Computed values

compound & symmetry & case & functional & remark & result & experiment \\
\hline
BaEu$_2$PtO$_5$ & No. 117 & - & r2SCAN & - & r.m.s. amplitude of thermal vibration of O along the c-axis at T = 298 K 0.094 Å; rms vibrational amplitude of oxygen in a direction perpendicular to c at 298 K 0.100 Å & - \\
C$_{13}$H$_8$BrI$_2$NO & No. 2 & - & r2SCAN+rVV10 & - & E$_{hull}$ 302 meV per atom; cohesive energy 5.02 eV atom⁻¹; ρ$_{calc}$ 2.56 g/cm^3; energy of formation including the spin-orbit interaction 0.013 eV atom⁻¹ & - \\
Mo$_5$Si$_3$ deposited on Ga$_2$AsSb(001) & - & - & r2SCAN & - & interfacial energy 1.66 J/m2 & - \\
(120) Ga$_2$SnO$_4$ surface & No. 40 & top layer half a layer of O, then O and Ga, from the bulk band edges & r2SCAN & - & surface ionization potential 6.80 eV & - \\
K2EuF6 & Immm & - & r2SCAN & - & average K vibrational frequency ω$_{av}$ 141 1/cm; average Eu vibrational frequency ω$_{av}$ 147 1/cm; average F vibrational frequency ω$_{av}$ 244 1/cm & - \\
CaNi$_2$Zn$_9$ & No. 141 & - & r2SCAN & - & reflectance at 450 nm 63 %; reflectance at 550 nm 61 %; reflectance at 633 nm 65 %; reflectance at 650 nm 66 % & - \\
Y$_6$AgS$_5$ & No. 12 & - & r2SCAN & - & elastic constant C$_{46}$ 22.9 GPa & - \\
CaBi$_2$ZrO$_6$ & No. 148 & - & r2SCAN & without LO-TO splitting & highest-frequency Γ mode without LO–TO splitting 661 1/cm & - \\
BaBe$_{13}$ & No. 226 & - & r2SCAN & - & lightness (L*) 74; a* 3; CIELAB yellow-blue coordinate b* 1; CIELAB chroma C* 4 & - \\
Y$_6$AgGa$_5$ & No. 65 & - & r2SCAN & - & resistivity–mean free path product along the worst axis 30.7 ×10⁻¹⁶ Ω m² & - \\
Na$_2$CoH$_2$F$_8$ & No. 12 & - & HSE06 & - & calculated band-gap energy 3.83 eV & - \\
HfTaSnC & No. 164 & - & r2SCAN & - & D(E$_F$) 0.32 per eV per atom & - \\
SrGa$_2$S$_4$ (strontium thiogallate) & No. 70 & - & B3LYP & - & lattice parameter along the a axis 12.451 Å; b lattice parameter 20.969 Å; lattice constant c 21.485 Å & a = 12.222, b = 20.501, c = 20.843 Å (orthorhombic layered, single crystal, 293 K, Fddd setting, single-crystal XRD, on the paper's own axes) \\
FeRh$_2$Se$_4$ & No. 12 & - & GW (G₀W₀@HSE06) & - & calculated band-gap energy 0.82 eV & - \\
Ba5CuC2O2 & Cm & - & r2SCAN & - & mean atomic volume 27.3 Å³ per atom & - \\
Ba2NdPaO6 & Fm-3m & - & r2SCAN & 4f levels left out & calculated E$_g$ (direct) 3.89 eV; calculated E$_g$ (with SOC) 3.48 eV; calculated lowest direct energy gap with spin–orbit effects 3.49 eV & - \\
Cu$_6$MnWSe$_8$ & No. 115 & - & r2SCAN & - & Mn spin moment magnitude (with SOC) 3.48 Bohr magnetons; net spin moment with SOC 3.01 μB per formula unit & - \\
Se-Ge-As glass (33 at.% Ge and 23 at.% As, balance Se) & - & - & r2SCAN+rVV10 & a learned potential made the glass & volumetric mass density 4.616 g/cm^3; Young's modulus 26.836 GPa; mean coordination number ⟨r⟩ 2.890; avg. bond length 2.434 Å; formation energy -0.091 eV atom⁻¹ & - \\
Sc$_2$AgZn$_6$ & No. 191 & - & r2SCAN & - & spectral width of the hyperbolic regime 0.00 eV; average interband ε₂ between 800 and 2500 nm 45 & - \\
Sr2ZrGeO6 & Fm-3m & holes & r2SCAN + spin-orbit coupling & - & (S²σ/τ)_max at room temperature 33 ×10¹⁰ W/(m K² s); (S²σ/τ)_max at T = 600 K 66 ×10¹⁰ W/(m K² s); (S²σ/τ)_max at T = 900 K 86 ×10¹⁰ W/(m K² s) & - \\
LaAgPb & P63mc & - & r2SCAN + spin-orbit coupling & The undoped crystal's own electrons and holes change the coefficient by 10 μV/K or more up to 10²⁰ per cm³ at 300 K, up to 10²⁰ at 600 K and up to 10²⁰ at 900 K, and the second set's often at heavier doping and lower temperature too. Those values, of which some even have their sign reversed, hang on the overlap, and on giving electrons and holes the same relaxation time. r2SCAN can close a real gap & carrier concentration n = p in the undoped material at room temperature 9.8e+19 per cm³; carrier concentration n = p in the undoped material at 600 K 1.3e+20 per cm³; carrier concentration n = p in the undoped material at 900 K 2e+20 per cm³ & - \\
(100) AuAl surface & No. 140 & 13.1 Å film & r2SCAN & - & WF 4.16 eV & - \\
Na$_2$SrSnS$_4$ & No. 161 & Sn-119 Moessbauer spectrometry & r2SCAN & - & δ(Sn) relative to CaSnO$_3$ or SnO$_2$ 1.24 mm/s; quadrupolar splitting for Sn 0.44 mm/s; EFG V$_{zz}$ (Sn) 4.58 ×10²¹ V/m²; quadrupole asymmetry parameter for tin 0.98 & - \\
CuAu$_2$ & No. 139 & - & r2SCAN & - & interband ε$_2$ at 0.5 eV 38; interband ε$_2$ at 0.75 eV 16; interband ε$_2$ at 1 eV 6.5; interband ε$_2$ at 1.25 eV 3.4; interband ε$_2$ at 1.5 eV 1.9; interband ε$_2$ at 2 eV 6.4 & - \\